DFT results

Within HSE06 hybrid DFT, Cu2ZnGeS4 in Ama2 is found to have a theoretical band gap Eg of 1.6 eV. Measurements on Cu2ZnGeS4 (phase not stated) find a band gap of 1.95 eV.
alpha-BaZn2As2 in #62 was studied in HSE06 hybrid DFT, where its theoretical band gap Eg equals 0.8 eV. As measured, BaZn2As2 (tetragonal ThCr2Si2-type (beta), I4/mmm) has a band gap of 0.23 eV (ceramic, four-probe dc conductivity).
Within r2SCAN meta-GGA, Ag2Sn2SiGeSe8 in C2 (-2% biaxial strain in the (010) plane) is found to have a theoretical band gap Eg of 0.0 eV.
Within HSE06 hybrid DFT, the random-alloy phase of Ni1.5Mg0.5GeO4 in #227 is found to have a theoretical band gap Eg of 4.1 eV.